r2SCAN predicts that NiRh2Ir8 [C2/m] has a Ni 3d orbital occupancy per atom of 8.8, an occupied Ni 3d band centre relative to EF of -2.12 eV, a Rh 4d orbital occupancy per atom of 8.2, an occupied Rh 4d band centre relative to EF of -3.44 eV, an Ir 5d orbital occupancy per atom of 7.8 and an occupied Ir 5d band centre relative to EF of -3.89 eV. r2SCAN+rVV10 gives the hexagonal VB2(10-11)/rhombohedral Bi2Te2Se(0001) interface a shortest interatomic distance across the interface of 2.58 Å. HSE06 gives GePb2C2Sn [P3m1, trigonal] a calculated energy gap of 0.00 eV. HSE06 gives InAl4NSb4 [I-4, tetragonal] (P = 1 GPa) a bulk modulus B of 75 GPa. r2SCAN+rVV10 predicts that C10H8F2O2 [P1, triclinic] has a ΔEf of -0.36 eV/atom. PBE0 predicts that RbClO3 [R3m] has a maximum phonon frequency at Γ with the non-analytical term correction of 1073 cm-1. r2SCAN predicts that Ca3N2 [P-3m1, trigonal] has a shortest Ca–N distance of 2.34 Å. r2SCAN+rVV10 predicts that HgZnTe2 [I-42d] has a bulk modulus B of 48 GPa. r2SCAN gives Pd2CuAu [P4/mmm] (remark: metallic, and in good metals electrons carry most of the heat) a κel at 300 K from the Wiedemann–Franz relation of 240 W m-1 K-1, a bulk modulus divided by modulus of rigidity of 3.62, a compressional wave velocity of 4.19 km/s, a S-wave velocity VS of 1.88 km/s, an average speed of sound of 2.12 km/s, a Debye temperature θD of 257 K and a minimum lattice thermal conductivity κ_min of 0.73 W m-1 K-1. r2SCAN predicts that La3BeCrS7 [P63, hexagonal] (calculated at 300 K) has a lattice thermal conductivity κL of 2.5 W m-1 K-1, a phonon thermal conductivity of the isotopically pure crystal of 2.5 W m-1 K-1, a lattice thermal conductivity κL for 100 nm grains of 1.7 W m-1 K-1, a lattice component of thermal diffusivity of 1.5 mm²/s, a volumetric heat capacity at constant volume of 1.66 MJ/(m³ K) and a heat-capacity-weighted anharmonic linewidth-to-frequency ratio in percent of 1.5. r2SCAN gives KSi3As3 [Pbam] a phonon thermal conductivity κph in the direction where it is highest, from the Boltzmann equation with r2SCAN at 300 K of 5.94 W m-1 K-1 and a r2SCAN isotope effect P = (κ_pure − κ_nat)/κ_nat on the lattice thermal conductivity at 300 K of 1.6 %. r2SCAN gives the Zr_Hf-V_Hf associate in monoclinic HfO2 [P21/c, monoclinic] (remark: the host may rearrange around Zr_Hf–v_Hf(0); the host may rearrange around Zr_Hf–v_Hf(-1)) an E(0/1−) - E_VBM of 1.07 eV. r2SCAN predicts that ZnAl4As4Se [R3m, rhombohedral] (remark: signs depend on the cell's orientation) has a nonlinear optical coefficient d33 of 32.5 pm/V, a nonlinear optical coefficient d22 of -21.2 pm/V and a nonlinear optical coefficient d31 of -16.7 pm/V. HSE06 gives As vacancy in GeAsSe [Pnna] a free-to-bound emission linewidth at 300 K (electron capture in charge state 0) of 0.35 eV. HSE06 gives the (100) surface of Na3GeTe3 [P21/c] (ending in Na over Te, from the bulk band edges) a surface EA of 2.63 eV. r2SCAN gives BaNi3O4 [Cmmm, orthorhombic] (remark: not the ground state) a ΔEf of -1.48 eV/atom. r2SCAN and r2SCAN+rVV10 predicts that SrGeS3 [C2/m, monoclinic] has a static dielectric constant ε0 of 11.1. r2SCAN predicts that the (111) surface of Ca5Al2Si3O14 [C2/c] has a surface formation energy of 1.11 J m-2. r2SCAN with HSE06 band edges gives the point defect Sr_K in K2UO4 [I4/mmm, tetragonal] a zero-phonon line energy E_ZPL for capture of a hole by the defect with charge 0 of 2.79 eV, a reorganisation energy λ for hole capture by a centre of charge 0 of 0.35 eV, a luminescence band maximum for radiative capture of a hole by the defect with charge 0 of 2.44 eV and a PL FWHM (300 K, hole capture, initial charge 0) of 0.32 eV. HSE06 + SOC gives CaAgBi [P63mc, hexagonal] an intrinsic thermopower at 300 K with a scattering rate proportional to the density of states of 62 μV K⁻¹, an intrinsic thermopower at 600 K with a scattering rate proportional to the density of states of 66 μV K⁻¹ and an intrinsic thermopower at 900 K with a scattering rate proportional to the density of states of 58 μV K⁻¹. r2SCAN+rVV10 gives PdTe2 [Cmce] an unscreened free-electron (Drude) plasma energy of 4.26 eV, a minimum unscreened plasma energy over polarizations of 3.28 eV, a lowest plasmon energy of 17.40 eV, a localized surface plasmon resonance quality factor −ε1/ε2 at 633 nm of 0.42, an absorptance averaged over the solar spectrum in the opaque limit of 34 % and a daylight transmittance of a 10 nm film of 22 %. In the lab, PdTe2 (P-3m1) shows a plasma energy of 4.5 eV (roughly, in the basal plane, at a low temperature, from the optical conductivity's spectral weight, on a single crystal). r2SCAN predicts that TlBe2PuF8 [R-3, rhombohedral] has a saturation magnetization of 0.32 T. r2SCAN with HSE06 band edges predicts that F on O's site in Y3ONS2 [C2/m] (remark: further charges may be stable) has an E_CBM - E(1+/0) of 0.07 eV. HSE06 + SOC predicts that holes in ceria (CeO2) [Fm-3m, cubic] has a Seebeck coefficient S at T = 300 K and doping concentration 1e+18 cm⁻³ of 753 μV K⁻¹, a Seebeck coefficient S at T = 300 K and doping concentration 1e+19 cm⁻³ of 555 μV K⁻¹, a Seebeck coefficient S at T = 300 K and doping concentration 1e+20 cm⁻³ of 358 μV K⁻¹ and a Seebeck coefficient S at T = 300 K and doping concentration 1e+21 cm⁻³ of 172 μV K⁻¹.